Simulation summary

When triclinic La$_2$Zr$_3$O$_9$ [P$\bar{1}$, No. 2] is calculated with HSE06, the calculated minimum direct band gap is 5.44 eV and the calculated band gap with SOC is 5.37 eV.
We ran r2SCAN+rVV10 on the (110) surface of Cs2UO2(NO3)4 [P21/c] and found that its specific surface energy is 0.28 J/m2.
When Ba2Cu2PaSe5 [C2/m] is calculated with r2SCAN+rVV10, the electron occupation of the 5p subshell per barium atom is 6.0, the VBM-referenced center of mass of the occupied Ba 5p partial DOS is -13.66 eV, the electron occupation of the 3d subshell per copper atom is 9.7, the VBM-referenced center of mass of the occupied Cu 3d partial DOS is -2.55 eV, the electron occupation of the 6d subshell per protactinium atom is 2.6 and the electron occupation of the 5f subshell per protactinium atom is 1.9.
When rhombohedral NpBr$_2$F [R3m, No. 160] is calculated with r2SCAN+rVV10, the E$_{VBM}$ − E$_{VBM}$(opposite spin) is 1.91 eV and the E$_{CBM}$(opposite spin) − E$_{CBM}$ is 0.74 eV.
We ran HSE06 on SiO2 [I-4] and found that its calculated minimum direct band gap is 7.58 eV and its calculated band gap with SOC is 7.58 eV. As measured, SiO2 (P42/mnm) has an optical gap of 8.75 eV (single crystal, 290 K, optical absorption threshold). As measured, SiO2 (phase not stated) has a band gap of 8.8 eV (approximate value).
When orthorhombic ZrMoGa [Imma, No. 74] is calculated with r2SCAN, the width of the hyperbolic region is 0.00 eV and the average interband contribution to Im(ε) in the 800–2500 nm range is 36.
We ran r2SCAN on monoclinic Y$_4$GeAs$_2$S [P2/m, No. 10] and found that its electron occupation of the 4d subshell per yttrium atom is 1.9, its electron occupation of the 4s subshell per germanium atom is 1.4, its occupied Ge 4s band center relative to the Fermi level is -7.86 eV, its electron occupation of the 4p subshell per germanium atom is 3.2, its occupied Ge 4p band center relative to the Fermi level is -1.34 eV and its electron occupation of the 4s subshell per arsenic atom is 1.5.
We ran r2SCAN on Ag3Sn4 [C2/m] and found that its CIELAB lightness L* is 92, its a* (CIELAB colour) is 0.00, its CIELAB yellow-blue coordinate b* is 3 and its C*$_{ab}$ is 3.
We ran rVV10 on orthorhombic SnPbSeTe [Pmn2$_1$, No. 31] and found that its lowest optical-branch frequency at the BZ center (negative for an imaginary mode) is 15.16 1/cm.
We ran r2SCAN on a random alloy of Hf$_{1.5}$Zr$_{0.5}$CuSb$_3$ [P$\bar{4}$m2, No. 115] and found that its mean atomic volume is 21.8 A^3/atom.
When the tetragonal ZnAl$_2$Te$_4$(100)/cubic NbRuSb(100) interface is calculated with r2SCAN+rVV10 with HSE06 band edges, the valence band discontinuity ΔE$_v$ (positive if higher in ZnAl$_2$Te$_4$) is 0.30 eV and the conduction band discontinuity ΔE$_c$ (positive if higher in ZnAl$_2$Te$_4$) is 1.51 eV.
When tetragonal TaVMoRu [P4mm, No. 99] is calculated with r2SCAN, the DOS(E$_F$) (with SOC) is 0.33 per eV per atom.
When interstitial He in ThSb [Fm-3m] is calculated with r2SCAN (remark: in a cell of 16 atoms), the E$_b$ of one added He atom is -1.69 eV and the change in cell volume induced by one extra helium atom is 7.0 Å3.
When hexagonal ScAgAl [P6$_3$/mmc, No. 194] is calculated with r2SCAN (remark: metallic, and in good metals electrons carry most of the heat), the B/G is 1.72, the speed of longitudinal sound waves is 5.49 km s⁻¹, the shear wave velocity is 3.14 km s⁻¹, the Debye sound velocity v$_D$ is 3.49 km s⁻¹, the characteristic Debye temperature Θ is 391 K and the minimal lattice thermal conductivity (k$_{min}$) is 0.93 W/(m K).
When cubic ScHgZnAl [F$\bar{4}$3m, No. 216] (on the lattice of ScAgZnAl) is calculated with HSE06, the density of states within about 0.2 eV of the Fermi energy is 0.216 states/eV per atom and the average Fermi velocity is 5.396 10⁵ m/s.
When orthorhombic TiNb$_6$Au [Amm2, No. 38] is calculated with r2SCAN, the interband imaginary permittivity ε″ at 0.5 eV is 122, the interband imaginary permittivity ε″ at 0.75 eV is 75, the interband imaginary permittivity ε″ at 1 eV is 57, the interband imaginary permittivity ε″ at 1.25 eV is 48, the interband imaginary permittivity ε″ at 1.5 eV is 35 and the interband imaginary permittivity ε″ at 2 eV is 26.
When the cubic ZrW$_2$(100)/orthorhombic TiSi(110) interface is calculated with r2SCAN+rVV10, the work of separation W$_{sep}$ is 4.17 J/m2, the minimum interfacial distance is 2.44 Å and the work function difference (ZrW$_2$ minus TiSi) is -0.210 eV.
We ran r2SCAN+rVV10 with HSE06 band edges on the $\mathrm{Li_{i}}$ defect in rhombohedral ZrS$_2$ [R$\bar{3}$m, No. 166] (in the growth that favours it most) and found that its E$_{form}$ (E$_F$ at midgap) is -0.82 eV.
When LaIrPdGa2 [P4/nmm] is calculated with r2SCAN (remark: elastically unstable), the density is 9.94 g/cm³.
When electrons in CaCu2F8 [I422] is calculated with HSE06+SOC, the absolute Seebeck coefficient S(T = 600 K) at doping level N = 1e+18 cm⁻³ is -800 μV K⁻¹, the absolute Seebeck coefficient S(T = 600 K) at doping level N = 1e+19 cm⁻³ is -602 μV K⁻¹, the absolute Seebeck coefficient S(T = 600 K) at doping level N = 1e+20 cm⁻³ is -404 μV K⁻¹ and the absolute Seebeck coefficient S(T = 600 K) at doping level N = 1e+21 cm⁻³ is -209 μV K⁻¹.
We ran r2SCAN+D3(BJ) on orthorhombic AlPS$_4$ [P222, No. 16] and found that its lowest optical-branch frequency at the BZ center (negative for an imaginary mode) is 36.33 1/cm.
We ran r2SCAN on the (210) face of orthorhombic ScPtAl [Pnma, No. 62] and found that its specific surface energy is 1.52 J/m2.
When monoclinic AgCo$_4$Ni$_3$ [C2/m, No. 12] is calculated with r2SCAN, the density is 9.358 g/cm³, the average nearest-neighbor distance ⟨d$_{NN}$⟩ is 2.456 Å, the a-axis length is 16.73 Å, the unit-cell parameter b is 2.547 Å, the lattice constant c is 4.335 Å and the lattice angle β of the conventional cell is 92.95 deg.
When triclinic MnNi$_2$Ir$_6$ [P$\bar{1}$, No. 2] is calculated with r2SCAN, the Mn–Ni nearest-neighbor distance is 2.58 Å, the shortest Ir–Ir distance is 2.60 Å and the Ni–Ir nearest-neighbor distance is 2.61 Å.
When YSc2P3 [Immm] is calculated with r2SCAN, the elastic shear modulus is 66.1 GPa, the Young's modulus of elasticity is 162 GPa, the Poisson's ratio ν is 0.22, the density is 3.72 g/cm³, the hydrostatic bulk modulus is 96.7 GPa and the universal elastic anisotropy index is 0.32.
When the $\mathrm{Li_{Ca}}$ defect in K2NiF4-type Ca$_2$GeO$_4$ (in the growth that favours it most) is calculated with r2SCAN with HSE06 band edges, the E$_f$(q = +1, E$_F$ = E$_{VBM}$) is 2.01 eV, the E$_f$(q = 0, E$_F$ = E$_{VBM}$) is 2.02 eV and the E$_f$(q = -1, E$_F$ = E$_{VBM}$) is 3.07 eV.
We ran PBEsol+SOC on rhombohedral Zr$_2$IrCo [R$\bar{3}$m, No. 166] and found that its net magnetic moment μ is 0.00 μB per atom.
When monoclinic KCuGeS$_3$ [C2/c, No. 15] (temperature: 300) is calculated with r2SCAN, the r2SCAN-BTE phonon thermal conductivity at 300 K, maximised over all directions is 1.65 W/(m K), the κ$_L$ (avg., isotopically pure, 300 K, r2SCAN-BTE) is 1.26 W/(m K), the Γ$_{4ph}$/Γ$_{total}$ of heat-carrying phonons at 300 K (r2SCAN, BTE) is 17.8 %, the κ-weighted median phonon MFP (r2SCAN, BTE, 300 K) is 22.9 nm, the lattice thermal conductivity along the a axis at 300 K from the Boltzmann transport equation with r2SCAN is 1.65 W/(m K) and the r2SCAN lattice thermal conductivity κ$_L$ in the b direction at 300 K from the phonon Boltzmann equation is 1.61 W/(m K).
We ran r2SCAN on Cu6TaVS8 [P-4m2] (at 600 K) and found that its 50% quantile of the κ$_L$-weighted phonon frequency distribution is 35 1/cm and its 90% quantile of the κ$_L$-weighted phonon frequency distribution is 63 1/cm.
When orthorhombic K$_3$AlSb$_2$ [Ibam, No. 72] is calculated with r2SCAN+rVV10, the calculated electronic band gap is 1.24 eV.
We ran r2SCAN on hexagonal Ba$_3$Ru(CN)$_3$ [P6$_3$/m, No. 176] and found that its bulk modulus is 49 GPa.
When monoclinic Sc$_6$N$_5$ [C2/m, No. 12] is calculated with r2SCAN, the stiffness coefficient c$_{44}$ is 129 GPa, the stiffness coefficient c$_{55}$ is 132 GPa, the stiffness coefficient c$_{66}$ is 138 GPa, the stiffness coefficient c$_{15}$ is 11.3 GPa, the stiffness coefficient c$_{25}$ is -5.8 GPa and the stiffness coefficient c$_{35}$ is 1.5 GPa.